{"compound": "CaLu2O4", "space_group": "Fd-3m, no. 227", "method": "r²SCAN", "vib. free energy (50 K) [meV per atom]": 56, "vib. free energy (100 K) [meV per atom]": 54, "vib. free energy (200 K) [meV per atom]": 44, "vib. free energy (298 K) [meV per atom]": 25, "vib. free energy (600 K) [meV per atom]": -71, "vib. free energy (1000 K) [meV per atom]": -254}
{"compound": "Fe2TiO5", "space_group": "C2/c, no. 15", "method": "r2SCAN+U", "atomic volume [Å³/atom]": 10.5, "measured": "volume = 10.43 Å³/atom (diffraction)"}
{"compound": "NbSbSe4", "space_group": "P2/c", "method": "r2SCAN+rVV10", "formation energy per atom [eV/atom]": -0.60}
{"compound": "wolframite-type NiMoO4", "system": "under biaxial strain of +1% in the (010) plane", "method": "r²SCAN", "remark": "not the ground state; without LO-TO splitting", "highest optical phonon frequency at Γ [1/cm]": 831, "measured": "unstrained NiMoO4 (P2/c): highest zone-centre phonon = 852 cm⁻¹ (polycrystal, 295 K, Raman spectroscopy)"}